Computed values

Within r²SCAN+rVV10, PtRh3Se8 in C2/m is found to have a formation energy per atom of -0.46 eV per atom. rhombohedral gallium trifluoride was studied in DFT-r2SCAN (remark: without LO-TO splitting), where its highest phonon wavenumber at q = 0 (without LO–TO splitting) equals 663 cm^-1. A neutral Al-on-Ga antisite (site 4 of 4) in InGa4Al3N8 in Cm (32-atom cell) was studied in DFT-HSE06, where its calculated width of the largest electronic gap close to E_F equals 3.233 eV and its calculated HOMO-LUMO gap equals 3.233 eV. Within r²SCAN+rVV10 with HSE06 band edges, the ML PtSe2/TaSe2 interface (remark: this method failed a lab check: a barrier's change between two contacts, against spectra) is found to have an n-type SBH of 1.26 eV and a p-type SBH of 0.482 eV. Within DFT-r2SCAN, Y2Pt8As in Amm2 is found to have a mean Bader charge on yttrium atoms of 1.94 e, a mean Bader charge on platinum atoms of -0.52 e and a mean Bader charge on arsenic atoms of 0.28 e. Zn2InPN4 in I-4 was studied in DFT-HSE06 (remark: doubtful), where its hole effective mass (harmonic mean over directions) equals 0.928 m0. Hf_i migration in gallium(III) nitride (GaN) (2+ charge state) was studied in RPA+ on r²SCAN's orbitals (remark: In r2SCAN a form with the displaced host atom further from the guest, or the host further rearranged, lies up to 0.1 eV below the lowest compact form; this method missed its lab check), where its energy barrier for diffusion within the (0 0 1) plane equals 1.68 eV. Hf5Ga2C3 in R-3m was studied in DFT-r2SCAN (remark: without LO-TO splitting), where its highest phonon wavenumber at q = 0 (without LO–TO splitting) equals 623 cm^-1. Within r²SCAN+rVV10, Hf2CBi2 in R-3m is found to have a compression modulus of 62 GPa. Within DFT-r2SCAN, alpha-gallium(III) oxide in R-3c (biaxial ε_∥ = +1%, (10-10) plane) is found to have an average volume per atom of 9.8 Å³ per atom. In experiments on unstrained Ga2O3 (C2/m), the volume is 10.44 Å³/atom (273 K, diffraction). Within DFT-r2SCAN, Ca2Au7In in P-4m2 is found to have a ρλ along the worst axis of 19.7 ×10⁻¹⁶ Ω m². Na4NiTeO6 in P-1 was studied in r²SCAN+U and HSE06, where its high-frequency dielectric constant ε_∞ equals 3.02, its ε_ionic equals 7.21, its index of refraction (n) equals 1.74, its n_max − n_min equals 0.131, its optical reflectivity at photon energies below E_g equals 0.073 and its high-frequency polarizability α_∞ equals 13.2 Å³ per formula unit. Within MS2, manganese germanium diphosphide chalcopyrite is found to have a spin magnetic moment μ_S on the manganese atom of 3.83 μ_B. PtCd3 in P4/mmm (at the lattice parameters of PtAu3) was studied in BEEF-vdW, where its calculated VBM–CBM gap equals 0.00 eV. Within DFT-HSE06, CoMnN2 in I-42d is found to have a calculated single-spin-channel band gap of 1.76 eV. NiAs-type BaO in P63/mmc was studied in DFT-r2SCAN, where its elastic constant C33 equals 171.7 GPa, its elastic constant C44 equals 24.08 GPa, its ν (Hill average) equals 0.325, its longitudinal sound speed in the polycrystalline material equals 4.309 km/s, its shear sound speed (polycrystalline) equals 2.195 km/s and its Debye temperature from elastic wave velocities equals 267.4 K. As measured, BaO (rock salt, Fm-3m) has a Poisson's ratio of 0.287 (296 K, adiabatic, Hill average of single-crystal constants, ultrasonic pulse), a longitudinal speed of sound of 4.489 km/s (280 K, adiabatic, Hill average of single-crystal constants, ultrasonic pulse), a transverse speed of sound of 2.436 km/s (single crystal, 298 K, Hill average from single-crystal constants, ultrasonic pulse) and a Debye temperature of 370 K (calorimetric, from very high temperature heat capacity). MgCd4S2Se3 in R3m (uniaxial strain ∥ [0001]: -4.5%) was studied in DFT-r2SCAN, where its lowest Γ-point phonon frequency excluding acoustic modes (imaginary reported as negative) equals 25.33 cm^-1, its mean high-frequency relative permittivity equals 5.685 and its n_∞ (orientational average) equals 2.384. Within r²SCAN+rVV10 with HSE06 band edges, SiO2(100) [P41212] deposited on LiF(100) [Fm-3m] is found to have a VBM of the film relative to the substrate of 1.65 eV and a CBM of the film relative to the substrate of -2.65 eV. BiTh3Te2 in P4/mmm was studied in r²SCAN+rVV10, where its density equals 11.09 g/cm3, its E_compound − E_competing phases equals 14 meV per atom, its crystal binding energy relative to isolated atoms equals 5.52 eV per atom and its Fermi-level density of states equals 0.50 per eV per atom. ordered MgSe0.5S0.5 in P-4m2 was studied in r²SCAN's harmonic phonons, and in part a learned potential's expansion of a structure that it relaxed and DFT didn't, where its zero-point correction to E_g calculated with r2SCAN phonons equals -231 meV, its band gap renormalization at 300 K relative to the static lattice (r2SCAN phonons) equals -414 meV and its slope of E_g(T) near 300 K with phonons from r2SCAN equals -0.944 meV/K. Holes in ordered SrSe0.25S0.75 in P4/mmm was studied in r²SCAN + SOC, where its Seebeck coefficient S at T = 300 K and doping concentration 1e+18 cm⁻³ equals 482 μV/K, its Seebeck coefficient S at T = 300 K and doping concentration 1e+19 cm⁻³ equals 289 μV/K, its Seebeck coefficient S at T = 300 K and doping concentration 1e+20 cm⁻³ equals 125 μV/K and its Seebeck coefficient S at T = 300 K and doping concentration 1e+21 cm⁻³ equals 44 μV/K. Within DFT-r2SCAN, Ca3CuIrO6 in C2/c is found to have a copper electric field gradient (V_zz) of -4.76 ×10²¹ V/m², a Cu-site field-gradient asymmetry parameter of 0.30, an unsigned quadrupole coupling constant (QCC) of Cu of 25.3 MHz and a highest Cu NQR frequency of 12.9 MHz. Within DFT-r2SCAN, Nb3C2As in P63/mmc is found to have a CIE 1976 lightness of 84, an a* of -2, a b* value of 8 and a CIELAB chroma C* of 8. Within DFT-r2SCAN, amorphous Ni50W12B38 alloy (at.%) (remark: a learned potential made the glass) is found to have a c_v (harmonic, 100 K) of 0.174 J/g·K, a c_v (harmonic, 150 K) of 0.249 J/g·K, a c_v (harmonic, 200 K) of 0.301 J/g·K, a c_v (harmonic, 250 K) of 0.338 J/g·K, a c_v (harmonic, 300 K) of 0.363 J/g·K and a c_v (harmonic, 400 K) of 0.395 J/g·K.